DFT results

## melt-quenched amorphous Si$_{0.53}$Al$_{0.47}$O$_{1.177}$N$_{0.392}$
r2SCAN+rVV10 results
remark: a learned potential made the glass
density ρ: 2.822 g cm⁻³
elastic modulus: 141.499 GPa
avg. CN of cations: 4.174
mean bond length: 1.744 Å
energy of formation: -2.528 eV atom⁻¹

## CsPu$_{2}$Br$_{6}$ in C2/m, #12
HSE06 hybrid DFT results
calculated minimum vertical gap between the valence and conduction bands: 0.57 eV

## Li$_{2}$B$_{24}$C in P$\bar{4}$n2, #118
r2SCAN meta-GGA results
Fermi-level density of states: 0.18 per eV per atom

## sulfuric acid monohydrate ((H$_{3}$O)HSO$_{4}$) in P2$_{1}$2$_{1}$2$_{1}$, #19
r2SCAN+rVV10 results
volume per atom: 8.7 Å³/atom
measured: (H3O)HSO4 (P21/c): volume = 9.63 Å³/atom (160 K, diffraction)

## Fr2ThF6 in P-62m, no. 189
r2SCAN meta-GGA results
formation energy: -3.82 eV atom⁻¹

## spinel Er$_{2}$CdS$_{4}$
DFT-LDA results
volume per atom: 23.4 Å³/atom
measured: volume = 24.42 Å³/atom (diffraction)

## Zn7Ga2 in P-31m
r2SCAN meta-GGA results
interband ε$_{2}$ at 3 eV: 12
interband ε$_{2}$ at 5 eV: 1.6

## CaZn$_{2}$Se$_{3}$ in P3m1, #156
r2SCAN meta-GGA results
density ρ: 4.283 g cm⁻³
mean nearest-neighbour distance: 2.505 Å
length of lattice vector a: 4.149 Å
length of lattice vector c: 10.61 Å
avg. NN distance at the Ca site (4 neighbors): 2.764 Å

## BiInS2 in C2/c
r2SCAN+rVV10 results
reflectance trough wavelength: 500 nm
reflectance at the dip minimum: 27 %

## SnPtSSe3 in Cm
optB88-vdW results
m$_{e}$*: 0.46 m₀

## Rb3FeBr5 in Ibam
r2SCAN+U+rVV10 results
distance between the nearest iron and bromine atoms: 2.44 Å
distance between the nearest rubidium and bromine atoms: 3.35 Å

## antiperovskite Pr3AlC in Pm-3m
r2SCAN meta-GGA results
Re ε$_{r}$ at 633 nm wavelength: 8.9
imaginary part of the dielectric constant at a wavelength of 633 nm: 21